First-principles data

Within DFT (r2SCAN), Co7Si [Fm-3m] is found to have a magnetization M of 1.44 Bohr magnetons per atom. GeSi3 [I-42d] was studied in hybrid DFT (HSE06), where its minimum optical phonon frequency ω_min at the Γ point (imaginary modes negative) equals 122.3 cm⁻¹. Sn3Pb4S6Se [Cm] (at 2 GPa) was studied in SevenNet-0 (machine-learned potential), where its average volume per atom equals 25.7 A^3/atom. Within DFT (r2SCAN), AgAsS2 [R-3] (at 300 K) is found to have a grain-interior phonon thermal conductivity parallel to a at 100 nm grain size of 0.56 W/(m·K), a lattice thermal conductivity κL of an individual 100 nm crystallite along the b axis of 0.56 W/(m·K) and a c-axis lattice thermal conductivity of a single 100 nm grain of 0.35 W/(m·K). dipotassium trisulfide [Cmc21] was studied in r²SCAN+SOC, where its intrinsic thermopower at 900 K with a scattering rate proportional to the density of states equals -908 μV/K. In the lab, AlAs (F-43m) shows a band gap of 2.16 eV. zinc-blende aluminium arsenide was studied in sX-LDA, where its calculated energy band gap equals 1.84 eV. Within hybrid DFT (HSE06), MgZrAuZn [F-43m] is found to have a minimum optical phonon frequency ω_min at the Γ point (imaginary modes negative) of 100.1 cm⁻¹. NbP2Se6 [P1] was studied in hybrid DFT (HSE06), where its calculated energy band gap equals 1.11 eV.